Simulation summary

DFT-LDA run on zinc monoselenide in Fm3̄m, no. 225, +2% biaxial strain in the (001) plane finished: volume = 18.1 Å³/atom; vs observed: unstrained ZnSe (F-43m): volume = 22.76 Å³/atom (diffraction)
r2SCAN meta-GGA run on EuYbH₂Br₂ in P4mm, no. 99 finished: volume = 20.2 Å³/atom
r2SCAN+rVV10 run on AlSiS in R3̄m, no. 166 finished: volume = 21.4 Å³/atom
r2SCAN meta-GGA run on Ti₄W₅ in P3̄m1, no. 164 finished: volume = 16.0 Å³/atom